Q: What does DFT-PBEsol give for Hf3InN [Pm-3m, no. 221] (remark: without LO-TO splitting)?
A: The highest-frequency Γ mode without LO–TO splitting is 498 1/cm.

Q: What does EAM (force field) give for Pd7Cu [Fm-3m] (remark: without LO-TO splitting)?
A: The highest-frequency Γ mode without LO–TO splitting is 224 1/cm.

Task: estimate the DFT (LDA) result for MgCd2HgSe4 [I-42m, no. 121] (remark: without LO-TO splitting).
Answer: highest-frequency Γ mode without LO–TO splitting 290 1/cm

Task: estimate the PET-MAD-S 1.6 (machine-learned potential) result for HfZrTa2Ge2 [I4mm, no. 107] (remark: without LO-TO splitting).
Answer: highest-frequency Γ mode without LO–TO splitting 229 1/cm

Q: What does r²SCAN+U give for Bi2Fe2O7 [Fd-3m, no. 227] (remark: has imaginary modes; without LO-TO splitting)?
A: The highest-frequency Γ mode without LO–TO splitting is 523 1/cm.

Task: estimate the r²SCAN+rVV10 result for cadmium hydroxychloride (Cd(OH)Cl) [P63mc, no. 186] (remark: without LO-TO splitting).
Answer: highest-frequency Γ mode without LO–TO splitting 3718 1/cm

Task: estimate the PET-OMAD-S (machine-learned potential) result for Ca2HgC3N6 [C2/m, no. 12] (remark: without LO-TO splitting).
Answer: highest-frequency Γ mode without LO–TO splitting 2021 1/cm

Q: What does DFT-PBEsol give for gallium(III) sulfide (Ga2S3) [R-3, no. 148] (remark: without LO-TO splitting)?
A: The highest-frequency Γ mode without LO–TO splitting is 344 1/cm.
In the lab, Ga2S3 (Cc) shows a highest zone-centre phonon of 407 cm⁻¹ (powder, Raman scattering).

Task: estimate the DFT-r2SCAN result for Ca4O3F2 [C2/m, no. 12] (remark: without LO-TO splitting).
Answer: highest-frequency Γ mode without LO–TO splitting 475 1/cm

Q: What does DFT-r2SCAN give for AsNO [P32] (remark: without LO-TO splitting)?
A: The highest-frequency Γ mode without LO–TO splitting is 1024 1/cm.

Q: What does DFT-r2SCAN give for CuNb3O8 [P21/c, no. 14] (remark: without LO-TO splitting)?
A: The highest-frequency Γ mode without LO–TO splitting is 852 1/cm.

Q: What does vdW-DF-cx give for 3R-molybdenum disulfide (pressure: 1 GPa) (remark: without LO-TO splitting)?
A: The highest-frequency Γ mode without LO–TO splitting is 465 1/cm.
When MoS2 (P63/mmc) at ambient pressure is measured, the highest zone-centre phonon is 470 cm⁻¹ (300 K, infrared reflectivity).

Task: estimate the r²SCAN+rVV10 result for CCPS (CuCrP2S6) [P21/c, no. 14] (remark: without LO-TO splitting).
Answer: highest-frequency Γ mode without LO–TO splitting 612 1/cm

Task: estimate the MACE-MPA-0 (machine-learned potential) result for LaLuAl2O6 [P-3m1] (remark: without LO-TO splitting).
Answer: highest-frequency Γ mode without LO–TO splitting 831 1/cm

Q: What does r²SCAN+D3(BJ) give for AgPCO [P21/m, no. 11] (remark: without LO-TO splitting)?
A: The highest-frequency Γ mode without LO–TO splitting is 1962 1/cm.

Task: estimate the SevenNet-l3i5 (machine-learned potential) result for Zr2S [P-3m1, no. 164] (remark: without LO-TO splitting).
Answer: highest-frequency Γ mode without LO–TO splitting 363 1/cm

Q: What does PET-OMat-S (machine-learned potential) give for Ni6Cu2Zn [Fmmm, no. 69] (remark: without LO-TO splitting)?
A: The highest-frequency Γ mode without LO–TO splitting is 260 1/cm.

Task: estimate the rVV10 result for carbon disulfide (CS2) [P42/mnm, no. 136] (pressure: 4.5 GPa) (remark: without LO-TO splitting).
Answer: highest-frequency Γ mode without LO–TO splitting 1485 1/cm
Experiment gives CS2 (Cmce) at ambient pressure a highest zone-centre phonon of 1530 cm⁻¹ (ATR infrared).

Q: What does PET-OMAD-S (machine-learned potential) give for BaPdCdGa [R3m] (+2% uniaxial strain along [0001], other dimensions held) (remark: without LO-TO splitting)?
A: The highest-frequency Γ mode without LO–TO splitting is 174 1/cm.

Q: What does DFT-r2SCAN give for PbGe8Si3 [P3m1] (+2.25% shear strain between [1-100] and [11-20]) (remark: without LO-TO splitting)?
A: The highest-frequency Γ mode without LO–TO splitting is 390 1/cm.

Task: estimate the PET-OMat-S (machine-learned potential) result for tricalcium tungstate (Ca3WO6) [P21/c, no. 14] (+2.4% equibiaxial strain in (100), other strain components zero) (remark: without LO-TO splitting).
Answer: highest-frequency Γ mode without LO–TO splitting 742 1/cm
As measured, unstrained Ca3WO6 (P21/c) has a highest zone-centre phonon of 810 cm⁻¹ (polycrystal, Raman).

Q: What does PET-MAD-S 1.6 (machine-learned potential) give for Y3Sc2Ga2N7 [R-3m, no. 166] (remark: without LO-TO splitting)?
A: The highest-frequency Γ mode without LO–TO splitting is 637 1/cm.

Task: estimate the DFT-r2SCAN result for Hf3GeN2 [P63/mmc, no. 194] (remark: without LO-TO splitting).
Answer: highest-frequency Γ mode without LO–TO splitting 529 1/cm

Task: estimate the DFT-PBEsol result for In2Ga4As3Sb3 [P3m1, no. 156] (remark: without LO-TO splitting).
Answer: highest-frequency Γ mode without LO–TO splitting 249 1/cm

Task: estimate the DFT-PBEsol result for hcp Pd [P63/mmc] (remark: without LO-TO splitting).
Answer: highest-frequency Γ mode without LO–TO splitting 227 1/cm

Task: estimate the BEEF-vdW result for LuHBr2 [P63/mmc] (remark: without LO-TO splitting).
Answer: highest-frequency Γ mode without LO–TO splitting 1075 1/cm

Task: estimate the PET-MAD-S 1.6 (machine-learned potential) result for Ag2BiGaSe4 [I-4] (on the lattice of Ag2InGaSe4) (remark: without LO-TO splitting).
Answer: highest-frequency Γ mode without LO–TO splitting 251 1/cm

Task: estimate the PET-OMat-S (machine-learned potential) result for Sc2SbTe [P4/mmm] (remark: without LO-TO splitting).
Answer: highest-frequency Γ mode without LO–TO splitting 206 1/cm

Q: What does WC give for LiK2BiI6 [R3, no. 146] (remark: without LO-TO splitting)?
A: The highest-frequency Γ mode without LO–TO splitting is 218 1/cm.

Q: What does N12 give for Zr2Co [I4/mmm, no. 139] (remark: without LO-TO splitting)?
A: The highest-frequency Γ mode without LO–TO splitting is 230 1/cm.

Q: What does r²SCAN+rVV10 give for Y2MgTe4 [C2/m, no. 12] (remark: without LO-TO splitting)?
A: The highest-frequency Γ mode without LO–TO splitting is 240 1/cm.

Task: estimate the rVV10 result for VNO2F6 [Cmmm, no. 65] (pressure: 4 GPa) (remark: doubtful: it relaxed to a cell whose proportions differ from the given one's by over 8%; without LO-TO splitting).
Answer: highest-frequency Γ mode without LO–TO splitting 2329 1/cm